| formula | space group | case | method | remark | volume [Å³/atom] | measured |
|---|---|---|---|---|---|---|
| TiFe$_5$ | F-43m, No. 216 | - | EAM (force field) | - | 12.8 | - |
| SrLaF$_5$ | C2/c, No. 15 | - | hybrid DFT (HSE06) | - | 15.3 | - |
| FeCo3Ni3 | R3m | - | DFT-PBEsol | - | 10.5 | - |
| Ba$_2$Y$_2$O$_5$ | P2$_1$/c, No. 14 | - | DFT-PBEsol | doubtful: the cell's symmetry or starting geometry may have kept it from a lower structure | 24.2 | - |
| α-cesium antimony chloride | P321, No. 150 | - | revPBE | - | 40.6 | volume 33.68 Å³/atom (diffraction) |
| PdCu$_3$ | I4/mmm, No. 139 | - | DFT (r2SCAN) | - | 12.4 | PdCu3 (P4/mmm): volume 12.50 Å³/atom (diffraction) |
| C$_2$F$_4$ (tetrafluoroethylene) | P2$_1$/c, No. 14 | at 2 GPa | HSE06+D3 | - | 11.4 | - |
| AgZnPO$_4$ (silver zinc phosphate) | I-4, No. 82 | +0.8% biaxial strain in the (001) plane | revM06 | - | 14.3 | unstrained AgZnPO4 (P21/c): volume 14.08 Å³/atom (296 K, diffraction) |
| K$_3$Ni$_2$O$_4$ | Cmcm, No. 63 | - | r²SCAN+U | - | 15.9 | volume 16.02 Å³/atom (diffraction) |
| Sc$_3$C$_4$ | C2/m, No. 12 | - | DFT (r2SCAN) | - | 12.1 | - |
| RhPtSb$_2$ | P-3m1, No. 164 | - | OFR2 | - | 19.7 | - |
| Cu$_2$MgSiSe$_2$S$_2$ | Pmn2$_1$, No. 31 | - | hybrid DFT (HSE06) | - | 20.6 | - |
| SnGeO4 | P21212 | - | DFT (r2SCAN) | - | 10.5 | - |
| Rb$_2$TlS$_2$ | Cmc2$_1$, No. 36 | - | r²SCAN+rVV10 | - | 32.8 | - |
| Ba$_2$ZnHgO$_4$ | P2$_1$/m, No. 11 | 2 + 2 superlattice | DFT (r2SCAN) | - | 23.1 | - |
| Ba$_4$CaTe$_5$ | I4/mmm, No. 139 | - | DFT (r2SCAN) | - | 42.0 | - |
| Y$_6$Ir$_3$CoNi$_2$Zn$_3$ | Imm2, No. 44 | -1.5% uniaxial strain along [001] | DFT (r2SCAN) | - | 19.1 | - |
| TiTa$_2$NiSi$_4$ | Pmm2, No. 25 | - | PET-OMat-S (machine-learned potential) | - | 14.8 | - |
| B20 manganese monosilicide | - | - | DFT-PBEsol | - | 11.2 | volume 11.82 Å³/atom (diffraction) |
| La$_2$Ir$_3$AlSi$_4$ | P-4m2, No. 115 | at 1.5 GPa | BEEF-vdW | - | 18.0 | - |
| Nb$_3$Mo$_3$Al$_2$ | R32, No. 155 | - | DFT (r2SCAN) | - | 16.2 | - |
| Pd4CuIn5 | P3m1 | -2% biaxial strain in the (0001) plane | PET-MAD-S 1.6 (machine-learned potential) | - | 18.2 | - |
| Zr$_2$MoPd | P4/mmm, No. 123 | - | DFT (r2SCAN) | - | 18.5 | - |
| AlSi$_3$C$_3$N | Pm, No. 6 | - | DFT (r2SCAN) | - | 10.3 | - |